Computed values

At the DFT-HSE06 level, tetragonal F8Na2U (#139) (biaxially strained by +3.6% in the (001) plane, cell otherwise fixed) shows a computed minimum direct band gap of 4.884 eV, an E_strain of 4.647 meV per atom and an avg. in-plane stress (+ = tension) of 1.230 GPa.

At the r2SCANh level, rhombohedral ClF2Rb (#166) (constrained to the CsClF2 lattice) shows a computed minimum direct band gap of 5.086 eV.

According to GLLB-SC, trigonal ordered Cd0.75Mg0.25S0.75Se0.25 (#156) has a computed minimum direct band gap of 2.252 eV.

According to DFT-HSE06, tetragonal ordered SrTa0.5Nb0.5NO2 (#103) (under an applied pressure of 5 GPa) has a computed minimum direct band gap of 2.620 eV.

At the evGW0@PBEsol level, HfGeN2O (Cc) (-1.5% biaxial strain in the (001) plane, other dimensions held) shows a computed minimum direct band gap of 5.127 eV.

At the DFT-r2SCAN level, NaLiBe2As2 (P-3m1) (on the lattice of NaLiBe2P2) shows a computed minimum direct band gap of 2.353 eV.

According to DFT-HSE06, triclinic ordered Si0.5Ge0.5O2 (#1) has a computed minimum direct band gap of 6.455 eV.

At the GW (G0W0 from r2SCAN) level, orthorhombic ordered K2MgSn0.5Si0.5 (#38) shows a computed minimum direct band gap of 0.973 eV.

At the WC level, orthorhombic ordered Ga0.25Sc0.25In0.5N (#65) shows a computed minimum direct band gap of 0.785 eV.

According to DFT-HSE06, ZrRu2Ge (Fm-3m) has a computed minimum direct band gap of 0.717 eV.

Measurements on unstrained TeO2 (alpha-TeO2 (paratellurite), P41212) find a smallest direct gap of 3.79 eV (powder, diffuse reflectance spectroscopy). At the DFT-HSE06 level, α-tellurium dioxide (#92) (-2% axial strain in the [001] direction) shows a computed minimum direct band gap of 4.194 eV.

According to RS-DDH, Mg2ZnSe2Te (I-4m2) has a computed minimum direct band gap of 2.840 eV.